Simulation summary

| formula | symmetry | system | method | remark | result | observed |
|---|---|---|---|---|---|---|
| Na2UF6 | P321 | - | r²SCAN+U | - | V/N 12.7 Å³ per atom | Na2UF6 (P3): volume 13.01 Å³/atom (diffraction) |
| ScAlAs2 | P3m1 | - | PET-MAD-S 1.6 (machine-learned potential) | - | lowest q = 0 optical phonon frequency ν_opt (minus sign if imaginary) 49.80 cm⁻¹; Tr(κL)/3 at room temperature 5.922 W/m-K; lattice thermal conductivity perpendicular to the c axis at room temperature 6.658 W/m-K; κph ∥ c at room temperature 4.449 W/m-K; average lattice thermal conductivity of the isotopically pure crystal at room temperature 5.922 W/m-K | - |
| tetragonal LaBiO₂Cl₂ | P4mm, tetragonal | - | DFT (PBEsol) | - | magnetization M 0.00 μB/atom | - |
| orthorhombic Ni₃Zn₅ | Cmmm, orthorhombic | - | DFT (r2SCAN) | - | ρ 8.64 g/cm3; signed distance to the hull of all other phases (positive above) 26 meV atom⁻¹; energy of cohesion 2.87 eV/atom; DOS(EF) 0.42 per eV per atom | - |
| rock-salt BaO | - | at 6 GPa | DFT-LDA | without LO-TO splitting | highest phonon wavenumber at q = 0 (without LO–TO splitting) 139 cm⁻¹ | BaO (Fm-3m) at ambient pressure: highest zone-centre phonon 146 cm⁻¹ (infrared TO mode) |
| hexagonal YCuPb | P6₃mc, hexagonal | - | DFT (PBEsol) | - | bulk resistivity at room temperature 23.9 uOhm cm | - |
| fluorite-type PtSn₂ | Fm-3m, cubic | - | MACE-MPA-0 (machine-learned potential) | - | formation energy from the elements -0.47 eV/atom | - |
| GaAs grown in a hydrogen ambient (10^−1 bar, 720 °C, anion share 0.5) with Zn at a doping level of 10^17.85 cm⁻³ and given a post-growth anneal at 400 °C | - | - | VASP (PBEsol with hybrid band edges) | - | log10 of the hole concentration in cm⁻³ 17.78; decimal logarithm of the compensation charge density in cm⁻³ 13.67; thermodynamic supersaturation -0.758 eV | - |
| hexagonal HfZr₂NbN₄ | P-6m2, hexagonal | - | DFT (r2SCAN) | - | V/N 11.6 Å³ per atom | - |
| Ga2S3 | R-3c | - | PBE+D3 | - | orientationally averaged effective hole mass (harmonic average) 0.562 m_0 | - |
| orthorhombic BiSeBr | Pnma, orthorhombic | - | r²SCAN+rVV10 | - | ρ 6.84 g/cm3; signed distance to the hull of all other phases (positive above) -23 meV atom⁻¹; energy of cohesion 2.88 eV/atom | density 6.94 g/cm³ (298 K, X-ray) |
| orthorhombic CsDy₂Cu₃S₅ | Cmcm, orthorhombic | - | DFT (r2SCAN) | 4f moments left out | magnetization M 0.00 μB/atom | - |
| monoclinic HgPt₃S₄ | P2/m, monoclinic | - | DFT (r2SCAN) | - | formation energy from the elements -0.43 eV/atom | - |
| orthorhombic CsAgCoTe₂ | Cccm, orthorhombic | double counting: following, kelvin: 600 | PBEsol+DMFT at 600 K, paramagnetic | - | calculated energy gap of the paramagnetic state from dynamical mean-field theory 1.7 eV; max. long-lived local moment mz (DMFT, PM phase) 2.8 μB; largest instantaneous local magnetic moment along one axis from DMFT 2.85 μB | - |
| YRhBi | P-62m | - | DFT (r2SCAN) | - | magnetization M 0.00 μB/atom | - |
| trigonal SrAl₂Ga₂ | P-3m1, trigonal | - | PET-MAD-S 1.6 (machine-learned potential) | - | bulk modulus 45 GPa | - |
| Ir2P | Fm-3m | (100) surface | DFT (PBE) | - | E_surf 1.77 J m-2 | - |
| LaRhSi3 | I4mm | - | DFT (PBEsol) | - | ρλ along the c-axis 19.80 10⁻¹⁶ Ω m² | - |
| AgAuS | Fd-3m | - | r²SCAN+rVV10 | - | ρ 7.53 g/cm3; energy of cohesion 3.37 eV/atom | AgAuS (petrovskaite): density 9.44 g/cm³ (X-ray density) |
| monoclinic KAsH₂ | P2₁/m, monoclinic | element: K | PBEsol, harmonic | - | lowest optical phonon frequency at Γ (PBEsol, negative if imaginary) 32 cm⁻¹; PBEsol wavenumber of the highest mode at q = 0 with no LO-TO correction 2024 cm⁻¹; PBEsol-calculated frequency of the lowest-lying cell-doubling phonon (negative for an unstable mode) 20 cm⁻¹; most negative imaginary-mode wavenumber calculated with the PBEsol functional (0 if none) 0 cm⁻¹; PBEsol highest phonon frequency ω_max 2034 cm⁻¹; average phonon wavenumber in GGA-PBEsol 530 cm⁻¹ | - |
| triclinic Sb₄Se₃Te₃ | P-1, triclinic | neutral vacant Sb site (next to 2 Se and 4 Te), periodic cell with 30 atoms | r²SCAN+D3(BJ) | - | mean outward NN displacement Δr around the defect -0.013 Å; largest displacement of a host atom 0.252 Å | - |
| monoclinic ScZr₂Cl₃ | C2/m, monoclinic | - | r²SCAN+D4 | - | magnetization M 0.00 μB/atom | - |
| cubic CsGaH₄ | P2₁3, cubic | - | DFT (r2SCAN) | - | magnetization M 0.00 μB/atom | - |
| hcp Cd | - | - | DFT (PBEsol) | - | bulk modulus 55 GPa | bulk modulus 44.8 GPa (isothermal, piston-cylinder compression) |